Computed values

CeRu2Si2 (space group I4/mmm); r2SCAN+rVV10; V/N: 17 Å³ per atom; vs expt.: volume 17.15 Å³/atom (diffraction)
K2Cd2O3 (space group P21/c); r2SCAN with spin–orbit coupling (remark: The undoped crystal's own electrons and holes change the coefficient by 10 μV/K or more up to 10¹⁸ per cm³ at 900 K, and the second set's often at heavier doping and lower temperature too. Those values hang on the gap, and on giving electrons and holes the same relaxation time. r2SCAN usually makes a gap too narrow. HSE06 gives these bands a gap of 1.93 eV); intrinsic Seebeck coefficient at 600 K with DOS scattering: -888 μV/K; intrinsic Seebeck coefficient at 900 K with DOS scattering: -574 μV/K
amorphous 52.4SnO2-22Ga2O3-25.6SiO2 (mol%); r2SCAN with HSE06's shift (remark: a learned potential made the glass); RI at 633 nm: 1.886
MgZn4SSe4 (space group R3m), under 1.5 GPa pressure; r2SCAN meta-GGA; volume strain ε_V: -2.224 %
BaPd(SeO3)2 (space group C2/c), negative charge carriers (e⁻); HSE06 with spin–orbit coupling; maximum S²σ/τ at room temperature: 18 ×10¹⁰ W/(m K² s); maximum S²σ/τ at 600 K: 26 ×10¹⁰ W/(m K² s); maximum S²σ/τ at 900 K: 29 ×10¹⁰ W/(m K² s)
ScNbIr2Sb2 (space group Pmn21); r2SCAN meta-GGA; frequency of the strongest IR mode: 223 1/cm; intensity of the strongest IR band: 324 km/mol; sum of IR intensities: 1916 km/mol; largest ω_LO among the polar modes: 275 1/cm
Ag2AlGaO4 (space group R-3m), 1/1 SL; HSE06 hybrid DFT; electron effective mass: 0.42 m_0
MgZr4O9 (space group C2/m), positive charge carriers (holes); r2SCAN with spin–orbit coupling (remark: The holes are so heavy that they may hop rather than move in bands, which the calculation assumes); Seebeck coefficient S at T = 900 K and doping concentration 1e+18 cm⁻³: 821 μV/K; Seebeck coefficient S at T = 900 K and doping concentration 1e+19 cm⁻³: 623 μV/K; Seebeck coefficient S at T = 900 K and doping concentration 1e+20 cm⁻³: 426 μV/K; Seebeck coefficient S at T = 900 K and doping concentration 1e+21 cm⁻³: 249 μV/K